Simulation summary

Compound, Symmetry, Case, Method, Remark, Result, experiment
Ba3Mn3O7, C2/c, -, r2SCAN, -, volume per atom 14.6 Å^3/atom, -
tetragonal PbTiO₃, No. 99, -, LDA, -, calculated minimum direct energy gap 1.996 eV, -
tetragonal potassium aluminum telluride KAlTe₂, No. 119, -, HSEsol, -, E_f -0.86 eV per atom, -
orthorhombic ThMn₂SiC, No. 63, -, r2SCAN, -, "highest magnetic moment on any atom 2.69 μ_B; saturation magnetic polarisation Js 0.00 T; absolute spin polarisation at the Fermi level 0.0 %; lowest energy among non-FM spin configurations, referenced to FM -201 meV per magnetic atom", -
cubic LiMgPdSn intermetallic, No. 216, -, PBEsol, -, E_f -0.62 eV per atom, -
tetragonal sodium lanthanum bismuth antimonide NaLaBiSb, No. 129, -, r2SCAN+rVV10, -, density ρ 6.75 g/cc; energy relative to competing phases 57 meV/atom; cohesive energy 3.57 eV per atom; total DOS at the Fermi energy 0.14 per eV per atom, -
AgCuIn3, P3m1, -, SevenNet-l3i5 (machine-learned potential), -, volume per atom 21.8 Å^3/atom, -
NaCl-type SnTe, -, -, r2SCAN+rVV10, -, net magnetic moment μ 0.00 μB/atom, -
rhombohedral barium bismuth protactinium oxide Ba₂BiPaO₆, No. 148, -, r2SCAN, -, electronic contribution to the dielectric constant from r2SCAN 4.90, -
LaLuGeI2, -, "sheet, two layers, parallel, I over I", PET-OMAD-S+D3(BJ) (machine-learned potential), -, adhesion energy between the two layers 0.312 J/m2, -
InAlSb2, P-4m2, -, PET-OMAD-S (machine-learned potential), -, B0 46 GPa, -
trigonal lithium zirconium nitride Li₂ZrN₂, No. 164, "(101̄1) face, slab thickness = 7.5 Å", PBE, doubtful: it includes the strain energy of another functional's geometry, surface energy σ 1.95 J/m2, -
hexagonal Mg₂Pd₃Zn₂Pb intermetallic, No. 194, -, r2SCAN, -, E_f -0.40 eV per atom, -
tetragonal thorium iridium boride ThIr₄B₄, No. 86, -, r2SCAN, -, E_f -0.63 eV per atom, -
trigonal yttrium gallium nitride YGaN₂, No. 156, -1.5% equibiaxial strain in (112̄0), PBEsol, -, Hill shear modulus 36.46 GPa; VRH Young's modulus 100.4 GPa; E(ε) − E(0) 3.893 meV/atom; mean biaxial stress (tension positive) -2.579 GPa; Hill-averaged Poisson ratio 0.377, -
orthorhombic CeRh₂Al₅ intermetallic, No. 71, -, PBE, -, net magnetic moment μ 0.09 μB/atom, -
LaBi3O4S2, Amm2, -, r2SCAN, -, volume per atom 18.2 Å^3/atom, -
rhombohedral Sc₂CuZn₃ intermetallic, No. 166, -, anisotropic Eliashberg theory in PBEsol, -, superconducting transition temperature from anisotropic Eliashberg theory 0.7 K, -
tetragonal HoCu₂Au₄ intermetallic, No. 139, -, r2SCAN, 4f moments left out, net magnetic moment μ 0.00 μB/atom, -
AuHg, P-3m1, -, r2SCAN, -, E_f 0.10 eV per atom, -
Ni3Si, Pm-3m, -1.6% uniaxial strain along [111], PBEsol, -, lowest Γ-point phonon frequency excluding acoustic modes (imaginary reported as negative) 208.1 cm^-1, -
double perovskite Cs₂CuInBr₆, -, -, r2SCAN+rVV10, -, volume per atom 30.7 Å^3/atom, -
orthorhombic tin sulfide SnS, No. 40, -, r2SCAN+rVV10, -, E_f -0.50 eV per atom, "SnS (Pnma): formation enthalpy = -100 kJ/mol, or -0.5182 eV/atom (298 K)"
tetragonal yttrium scandium indium nitride YScIn₂N₄, No. 99, -, GW (G₀W₀@PBE), -, calculated minimum direct energy gap 1.350 eV, -
B1 CaTe, -, -1% equibiaxial strain in (001), r2SCAN, -, volume per atom 32.0 Å^3/atom, unstrained CaTe (Fm-3m): volume = 31.93 Å³/atom (diffraction)
orthorhombic KNbB₂O₆, No. 31, without spin polarization, r2SCAN+rVV10, -, E_f -2.72 eV per atom, -
monoclinic lithium hafnium nitride LiHf₂N₃, No. 12, -, optB86b-vdW, -, net magnetic moment μ 0.00 μB/atom, -
monoclinic K₂TeI₆, -, -, PBE, -, density ρ 3.91 g/cc; energy relative to competing phases -25 meV/atom; cohesive energy 2.10 eV per atom, -
Ti2O3F2, Cmmm, -, vdW-DF3-opt2, -, density ρ 3.37 g/cc; energy relative to competing phases 20 meV/atom, -
orthorhombic strontium gold nitride Sr₂AuN, No. 63, -, r2SCAN, -, density ρ 6.83 g/cc; energy relative to competing phases 3 meV/atom; total DOS at the Fermi energy 0.08 per eV per atom, -
triclinic iron oxide Fe₂O₃, No. 2, -, r2SCAN+U, -, density ρ 4.83 g/cc; energy relative to competing phases 69 meV/atom, Fe2O3 (R-3c): density = 5.3 g/cm³ (native mineral)
tetragonal zirconium titanium silicide ZrTi₂Si₂, No. 139, -, r2SCAN, -, net magnetic moment μ 0.00 μB/atom, -